Task: estimate the r²SCAN result for Ag3MgSc4 (#47).
Answer: formation energy -0.20 eV/atom

Task: estimate the r²SCAN result for AlFe3 (#225).
Answer: formation energy -0.14 eV/atom
In the lab, it shows a formation enthalpy of -78 kJ/mol (assessed experimental data).

Task: estimate the PBEsol result for Bi2SnZn (#122).
Answer: formation energy 0.11 eV/atom

Task: estimate the PBEsol result for CaSrS6 (#81).
Answer: formation energy -1.07 eV/atom